Simulation summary

## Au1 Cu2 Zn1 (P4/mmm)
r2SCAN results
phonon resistivity ρ<sub>ph</sub> perpendicular to c at T = 300 K: 4.489 uOhm cm
c-axis electron-phonon resistivity at 300 K: 5.481 uOhm cm
total EPC strength λ: 0.287
electron MFP at 300 K: 17.75 nm

## Al1 Mg5 Pd1 (P4/mmm)
r2SCAN results
phonon resistivity ρ<sub>ph</sub> perpendicular to c at T = 300 K: 6.491 uOhm cm
c-axis electron-phonon resistivity at 300 K: 8.269 uOhm cm
total EPC strength λ: 0.247
electron MFP at 300 K: 19.78 nm

## rock-salt zirconium(III) nitride, uniaxially strained by +2.4% along [001]
PBEsol results
phonon resistivity ρ<sub>ph</sub> perpendicular to c at T = 300 K: 11.31 uOhm cm
c-axis electron-phonon resistivity at 300 K: 15.06 uOhm cm
total EPC strength λ: 0.736
electron MFP at 300 K: 5.577 nm
expt.: unstrained ZrN (Fm-3m): electron–phonon coupling constant = 0.627 (by McMillan's formula from the critical temperature); unstrained ZrN (fcc, Fm-3m): resistivity = 21 μΩ cm

## Mg1 Si2 Sr1 Zn1 (I-4m2)
r2SCAN results
phonon resistivity ρ<sub>ph</sub> perpendicular to c at T = 300 K: 44.52 uOhm cm
c-axis electron-phonon resistivity at 300 K: 40.77 uOhm cm
total EPC strength λ: 0.254
electron MFP at 300 K: 10.43 nm

## Ba1 Cu2 P4 (I4/mmm)
r2SCAN results
phonon resistivity ρ<sub>ph</sub> perpendicular to c at T = 300 K: 71.24 uOhm cm
c-axis electron-phonon resistivity at 300 K: 97.47 uOhm cm
total EPC strength λ: 0.594
electron MFP at 300 K: 8.626 nm

## N1 Se1 Ti1 Zr1 (R3m), using the ZrTiCSe cell parameters
r2SCAN results
phonon resistivity ρ<sub>ph</sub> perpendicular to c at T = 300 K: 43.22 uOhm cm
c-axis electron-phonon resistivity at 300 K: 52.67 uOhm cm
total EPC strength λ: 0.747
electron MFP at 300 K: 2.918 nm

## C2 Mo2 Si1 Ti1 (P6<sub>3</sub>/mmc)
r2SCAN results
remark: doubtful
phonon resistivity ρ<sub>ph</sub> perpendicular to c at T = 300 K: 95.61 uOhm cm
c-axis electron-phonon resistivity at 300 K: 149.1 uOhm cm
total EPC strength λ: 1.834
electron MFP at 300 K: 1.214 nm

## ZrCuAl (P63/mmc), on the lattice of TiCuAl
PBEsol results
phonon resistivity ρ<sub>ph</sub> perpendicular to c at T = 300 K: 94.85 uOhm cm
c-axis electron-phonon resistivity at 300 K: 15.65 uOhm cm
total EPC strength λ: 0.875
electron MFP at 300 K: 2.469 nm

## AlB2-type yttrium diboride (P6/mmm)
r2SCAN results
phonon resistivity ρ<sub>ph</sub> perpendicular to c at T = 300 K: 14.04 uOhm cm
c-axis electron-phonon resistivity at 300 K: 15.48 uOhm cm
total EPC strength λ: 0.410
electron MFP at 300 K: 9.732 nm
expt.: resistivity = 39 μΩ cm (AlB2 type, single crystal, in the basal plane), resistivity = 39 μΩ cm (300 K)

## N2 Si1 Ti3 (P6<sub>3</sub>/mmc), using the Ti<sub>3</sub>GeN<sub>2</sub> cell parameters
r2SCAN results
phonon resistivity ρ<sub>ph</sub> perpendicular to c at T = 300 K: 51.82 uOhm cm
c-axis electron-phonon resistivity at 300 K: 66.35 uOhm cm
total EPC strength λ: 0.553
electron MFP at 300 K: 3.246 nm

## Ni<sub>3</sub>Al (trinickel aluminide) (I4/mmm)
PBEsol results
phonon resistivity ρ<sub>ph</sub> perpendicular to c at T = 300 K: 16.81 uOhm cm
c-axis electron-phonon resistivity at 300 K: 9.787 uOhm cm
total EPC strength λ: 0.177
electron MFP at 300 K: 7.369 nm
expt.: Ni3Al (Pm-3m): resistivity = 32.59 μΩ cm (295 K, property table); Ni3Al (Pm-3m): resistivity = 38.5 μΩ cm (298 K)

## As1 Ca1 Sc1 (P4/nmm)
PBEsol results
remark: doubtful
phonon resistivity ρ<sub>ph</sub> perpendicular to c at T = 300 K: 77.52 uOhm cm
c-axis electron-phonon resistivity at 300 K: 124.3 uOhm cm
total EPC strength λ: 0.569
electron MFP at 300 K: 3.819 nm